Simulation summary

Cu1 W3 (Pm3̄m) | GGA-PBEsol | formation energy: 0.3 eV per atom
Hg1 O3 Sb1 (P3̄1m) | r2SCAN+rVV10 | formation energy: -1.2 eV per atom
Cu2 Se4 Tl2 Zr1 (C2/m) | r2SCAN meta-GGA | formation energy: -0.8 eV per atom
Al1 Pd1 Y2 (Fm3̄m) | GGA-PBEsol | formation energy: -0.6 eV per atom
lead magnesium tungstate (Pnnm) | r2SCAN meta-GGA | formation energy: -2.1 eV per atom
F8 Fe1 Ti1 (C2/m) | r2SCAN+U | formation energy: -2.8 eV per atom
tetragonal niobium oxyphosphate | r2SCAN meta-GGA | formation energy: -2.7 eV per atom
mercurous chloride (Immm) | r2SCAN+rVV10 | formation energy: -0.7 eV per atom [experiment: Hg2Cl2 (I4/mmm): formation enthalpy = -265.2 kJ/mol, or -0.6872 eV/atom (compiled standard thermodynamic table)]
ZnReF6 (R-3) | r2SCAN meta-GGA | formation energy: -2.4 eV per atom
HfGeTe (P4/nmm) | r2SCAN+D4 | formation energy: -0.8 eV per atom
F6 Mn2 Na1 (Fdd2) | r2SCAN+U | formation energy: -2.8 eV per atom
NaLiSnTeO6 (R3) | HSE06 hybrid DFT | formation energy: -1.5 eV per atom
Li1 Na7 Se4 (P4̄3m) | PET-OMAD-S (machine-learned potential) | formation energy: -1.0 eV per atom
Ti3Al (P63/mmc) | vdW-DF-C09 (remark: doubtful: it includes the strain energy of another functional's geometry) | formation energy: -0.3 eV per atom [experiment: formation enthalpy = -100 kJ/mol]
Bi1 K1 O6 Sn2 (Fm3̄m) | r2SCAN meta-GGA | formation energy: -1.6 eV per atom
F4 Fe1 Li1 (P3₁21) | r2SCAN+U | formation energy: -2.7 eV per atom